Zr2N2Po (P63/mmc) by DFT-r2SCAN -> cell volume per atom 17 A^3/atom
hexagonal CoCa6N5 (P63/mcm), temperature: 600 K by DFT-r2SCAN -> κ_lat 2.6 W/m·K, isotopically pure κph 2.6 W/m·K, lattice thermal conductivity of a polycrystal with 100 nm grains 2.3 W/m·K, lattice contribution to the thermal diffusivity 1.1 mm²/s, ρc_v 2.33 MJ/(m³ K), heat-capacity-weighted anharmonic linewidth-to-frequency ratio in percent 5.3
monoclinic CaBaSiO4 (P21/m) by DFT-r2SCAN -> energy separation ΔE to the next valence band 0.19 eV
rhombohedral MoAlO3 (R-3) by DFT-r2SCAN -> cell volume per atom 10 A^3/atom
tetragonal PtRhMo2 (P4/mmm) by PET-OMAD-S (machine-learned potential) -> cell volume per atom 15 A^3/atom
Na2TmWO4(PO4) (Ibca), (001) surface, ending in 2 O over W, from the bulk band edges by DFT-HSE06 (remark: 4f levels left out) -> CBM depth below vacuum 2.3 eV
orthorhombic AlLiK2P2 (Ibam), Si_Al, under the most favorable growth conditions for the defect by r2SCAN with HSE06 band edges -> formation energy in the +1 charge state with the Fermi level at the valence band maximum -1.00 eV, formation energy in the 0 charge state with the Fermi level at the valence band maximum 1.22 eV, formation energy in the -1 charge state with the Fermi level at the valence band maximum 3.67 eV
orthorhombic NiCs2As2 (Cmcm) by r2SCAN+rVV10 -> distance to the convex hull 0.0 meV/atom, E_coh 3.08 eV atom⁻¹, calculated density 5.05 g/cm³
tetragonal GaCu4Ca2Ge3 (P-4m2) by DFT-r2SCAN -> bare plasma frequency ωpl 5.77 eV, RMS Fermi velocity 7.71 ×10⁵ m/s, ρλ 11.6 ×10⁻¹⁶ Ω m², plasma frequency along the direction where it is lowest 5.19 eV, maximum Drude plasma frequency 6.04 eV, ρ × λ (best axis) 10.4 ×10⁻¹⁶ Ω m²
tetragonal Sc2Pr2PbO7 (I4/mmm) by MACE-MPA-0 (machine-learned potential) -> cell volume per atom 14 A^3/atom
orthorhombic In2Ba (Imma), electrons as charge carriers by r2SCAN + spin-orbit coupling (remark: The undoped crystal's own electrons and holes change the coefficient by 10 μV/K or more up to 10²⁰ per cm³ at 300 K, up to 10²¹ at 600 K and up to 10²¹ at 900 K, and the second set's often at heavier doping and lower temperature too. Those values, of which some even have their sign reversed, hang on the overlap, and on giving electrons and holes the same relaxation time. r2SCAN can close a real gap. HSE06 gives these bands no gap) -> thermopower S with 1e+18 carriers/cm³ at 600 K 2 μV K⁻¹, thermopower S with 1e+19 carriers/cm³ at 600 K 2 μV K⁻¹, thermopower S with 1e+20 carriers/cm³ at 600 K 1 μV K⁻¹, thermopower S with 1e+21 carriers/cm³ at 600 K -11 μV K⁻¹
monoclinic FePS (P21/c), V_S by r2SCAN with HSE06 band edges -> unpaired-electron count n_unp at a net charge of +1 1, unpaired-electron count n_unp at a net charge of -1 1
orthorhombic Nb3CaO6 (Immm) by a test of r2SCAN's magnetic order (no splitting calculated) (remark: not an altermagnet) -> HSE06 mean altermagnetic band splitting 0.000 eV
orthorhombic strontium tetraborate (Pmn21) by BEEF-vdW -> cell length a 10.831 Å, length of lattice vector b 4.476 Å, c lattice constant 4.287 Å; vs expt.: a = 10.724, b = 4.447, c = 4.239 Å (diffraction, on the paper's own axes)
monoclinic AuCuO3 (Cc) by DFT-r2SCAN -> heat of formation -0.3 eV atom⁻¹
baddeleyite-type hafnia, Ca_Hf–N_O pair by DFT-HSE06 -> complex binding energy (energy cost of separating the pair) for (Ca_Hf-N_O)^•• from Ca_Hf′′ + N_O^•••• 2.70 eV, complex binding energy (energy cost of separating the pair) for (Ca_Hf-N_O)^× from Ca_Hf′′ + N_O^•• 1.45 eV, complex binding energy (energy cost of separating the pair) for (Ca_Hf-N_O)′′ from Ca_Hf′′ + N_O^× 0.13 eV, complex binding energy (energy cost of separating the pair) for (Ca_Hf-N_O)′′′ from Ca_Hf′′ + N_O′ -0.79 eV
rhombohedral ZnMg3Br8 (R-3m) by r2SCAN+rVV10 -> conduction-band density-of-states effective mass 0.42 m_0, effective DOS Nc (T = 300 K) 6.8e+18 per cm³, energy offset of the second conduction band from the first 1.54 eV, effective mass of a hole (m*h) 2.8 m_0, density of states effective mass of holes 9.1 m_0, NV (300 K) 6.9e+20 per cm³
triclinic vanadium(III) bromide (P-1) by r2SCAN+U+rVV10 -> V RMS displacement per axis at 298 K 0.116 Å, Br RMS displacement per axis at 298 K 0.133 Å
cubic thorium monotelluride (Pm-3m) by r2SCAN+rVV10 -> calculated density 10.50 g/cm³, energy relative to the most stable decomposition products -93 meV/atom, E_coh 5.71 eV atom⁻¹, density of states at the Fermi level 0.42 per eV per atom; vs expt.: density = 10.65 g/cm³ (CsCl type, X-ray density)
tetragonal InCo4 (I4/m) by DFT-r2SCAN -> calculated bandgap 0.0 eV
rhombohedral Bi2Te2Se (0001)/tetragonal CuPN2 (100) stack by r2SCAN+rVV10 -> minimum interfacial distance 2.58 Å
C20H28Na2O26Zn (C2/m) by r2SCAN+rVV10 -> distance to the convex hull 89 meV/atom, E_coh 4.78 eV atom⁻¹, calculated density 1.87 g/cm³
orthorhombic SnGa2ZnN4 (Pmm2) by PBE0 -> calculated minimum vertical band gap 1.812 eV
PdCuAg14 (Amm2) by DFT-r2SCAN -> shortest Cu–Ag bond length 2.82 Å, shortest Pd–Ag bond length 2.83 Å, shortest Ag–Ag bond length 2.84 Å
monoclinic AuRb3Te (P21/m) by r2SCAN+rVV10 -> distance to the convex hull 17 meV/atom, E_coh 2.57 eV atom⁻¹, calculated density 4.73 g/cm³, ΔEf with SOC -0.789 eV atom⁻¹
triclinic C12H14Br2N2PdS (P-1) by r2SCAN+rVV10 shifted to the HSE06 gap -> E_onset (direct absorption, α = 1/μm) 3.75 eV, calculated absorption onset relative to the band gap 0.11 eV, α_dir(589 nm) 0.00 per μm, ideal solar cell efficiency for a 0.5 μm thick absorber with direct absorption only 0.4 %
TbS2 (P21/c), electrons by r2SCAN + spin-orbit coupling (remark: The undoped crystal's own electrons and holes change the coefficient by 10 μV/K or more up to 10¹⁸ per cm³ at 600 K and up to 10¹⁹ at 900 K, and the second set's often at heavier doping and lower temperature too. Those values hang on the gap, and on giving electrons and holes the same relaxation time. r2SCAN usually makes a gap too narrow. In the DFT code and without spin-orbit coupling, HSE06 gives these bands a gap of 1.06 eV) -> thermopower S with 1e+18 carriers/cm³ at 300 K -371 μV K⁻¹, thermopower S with 1e+19 carriers/cm³ at 300 K -183 μV K⁻¹, thermopower S with 1e+20 carriers/cm³ at 300 K -53 μV K⁻¹
monoclinic C7H6N2O5 (Cc) by DFT-HSE06 -> calculated bandgap 3.7 eV
orthorhombic InCa2N (Cmcm) by DFT-r2SCAN -> elastic constant C44 46.2 GPa, elastic constant C55 30.6 GPa, elastic constant C66 23.9 GPa
rhombohedral PuLa3K4O8 (R-3m) by r2SCAN+U -> absolute value of the spin moment μS at the Pu site (SOC included) 4.27 μB
rhombohedral Cu3AsSe3 (R3c) by optB88-vdW (remark: doubtful: it includes the strain energy of another functional's geometry) -> heat of formation 0.0 eV atom⁻¹; vs expt.: Cu3AsSe3 (phase not stated): formation enthalpy = -151.5 kJ/mol (298 K, EMF)
orthorhombic BeCdTe2 (Pna21) by r2SCAN and r2SCAN+rVV10 -> static relative permittivity 10